When hexagonal CoNiP (space group #189) is calculated with DFT-r2SCAN (remark: metallic, and in good metals electrons carry most of the heat), the bulk modulus divided by modulus of rigidity is 2.42, the longitudinal sound velocity v_L is 6.86 km s⁻¹, the transverse wave speed c_T is 3.54 km s⁻¹, the v_m is 3.96 km s⁻¹, the Debye temperature θ_D is 538 K and the κ_L,min is 1.6 W/mK.

When GeS (space group Cmcm) is calculated with DFT-HSE06, the electronic dielectric constant is 16.9, the optical index n is 4.11, the refractive index anisotropy (Δn) is 1.543, the R (below E_g) is 0.370 and the optical polarizability is 8.05 Å³ per formula unit. Measurements on GeS (Pnma) find an electronic permittivity of 14.8 (along c) and a refractive index of 3.267 (at 589 nm).